DFT results

Formula, Symmetry, Case, Method, Remark, Result, expt.
tetragonal InTl3At4, No. 139, -, r2SCAN shifted to the HSE06 gap + SOC, -, computed onset energy in excess of the band gap Eg 0.26 eV; direct absorption onset at α = 10 μm⁻¹ 1.96 eV; optical absorption coefficient for vertical transitions at a wavelength of 589 nm 17 per μm; limiting efficiency of a 0.5-micrometre-thick solar cell based on the direct absorption spectrum 23.6 %, -
trigonal ordered K1.5Na0.5PO3F(0001) surface, No. 164, "terminated by half a plane of K, with F beneath, from the bulk band edges", r²SCAN, -, E_vac − E_CBM -0.32 eV, -
cubic Pt3Sr2O9, No. 197, -, r²SCAN, -, DOS at the Fermi level (SOC included) 0.35 per eV per atom, -
orthorhombic Nb2Tl5S4Br9, No. 71, -, r2SCAN+rVV10, has imaginary modes; without LO-TO splitting, highest-frequency Γ mode without LO–TO splitting 588 cm^-1, -
C7H13InO2, P-1, -, r2SCAN+rVV10, -, V/N 9.3 Å^3/atom, "volume 9.91 Å³/atom (90 K, diffraction)"
trigonal Nb3TiC2As2(11-20) surface, No. 156, 8.2 Å film, optB88-vdW, -, density of electronic states g(E) within roughly 0.2 eV on either side of the Fermi level 0.572 states/eV per atom, -
tetragonal GaNb2, No. 136, -, r²SCAN, -, distance between nearest niobium atoms 2.55 Å; distance between nearest gallium atoms 2.68 Å, -
orthorhombic CaFeCmO4, No. 36, -, r2SCAN+U, -, energy above the convex hull 51 meV atom⁻¹; mass per unit volume 7.57 g/cm3; net magnetisation 0.00 μB per formula unit; formation enthalpy with spin-orbit coupling -2.821 eV per atom, -
trigonal ReCrPbO6, No. 149, -, HSE06, -, computed energy band gap 1.82 eV, -
orthorhombic Ga5Rh3Y2, No. 72, -, linear response in r2SCAN, -, EPC constant λ 0.33, -
tetragonal ordered CdTe0.25Se0.25S0.5, No. 121, -, "AMSET without the carriers' screening of phonons (r2SCAN's bands fitted to HSE06's, with spin-orbit coupling)", -, "n-type carrier mobility at 300 K computed with AMSET 359 cm²/Vs; AMSET-calculated power factor (PF) at 300 K, maximised over electron concentration 2.5 μW/(cm K²); AMSET thermopower at n = 10¹⁹ cm⁻³ and T = 300 K -91 uV/K; peak dimensionless figure of merit for electron carriers at 300 K with an assumed phonon thermal conductivity κph 0.07; electron mobility μe at 300 K along the second-highest-mobility axis (AMSET) 345 cm²/Vs; polar optical phonon scattering rate of electrons in the pure crystal at 300 K 32.6 per ps", -
ZnSn3O4, I4mm, -, LDA, -, hole eff. mass (directional harmonic avg.) 1.022 m_e, -
triclinic Ga11Mn4, No. 2, -, r²SCAN, -, shear modulus 40.2 GPa; tensile modulus 102 GPa; Poisson's coefficient ν 0.27; mass per unit volume 7.10 g/cm3; modulus of hydrostatic compression 72.2 GPa; universal anisotropy index (5G_V/GR + KV/KR − 6) 0.47, -
chalcopyrite zinc germanium arsenide, No. 122, p-type carriers, HSE06 + SOC, -, 300 K Seebeck coefficient when doped to 1e+18 carriers per cubic centimeter 392 uV/K; 300 K Seebeck coefficient when doped to 1e+19 carriers per cubic centimeter 218 uV/K; 300 K Seebeck coefficient when doped to 1e+20 carriers per cubic centimeter 93 uV/K; 300 K Seebeck coefficient when doped to 1e+21 carriers per cubic centimeter 36 uV/K, -
orthorhombic Sn3NiRe2, No. 65, -, r²SCAN, -, V/N 19.3 Å^3/atom, -
orthorhombic Y2TiO5, Pnma, -, r²SCAN, -, one-dimensional rms displacement of Y atoms at 0 K 0.035 Å; one-dimensional rms displacement of Ti atoms at 0 K 0.036 Å; one-dimensional rms displacement of O atoms at 0 K 0.055 Å, -